Simulation summary

- CuAl2-type diiron boride: rev-vdW-DF2 spin magnetic moment of Fe 1.79 μB; vs observed: ordered moment 1.9 μB (tetragonal CuAl2-type, for Fe)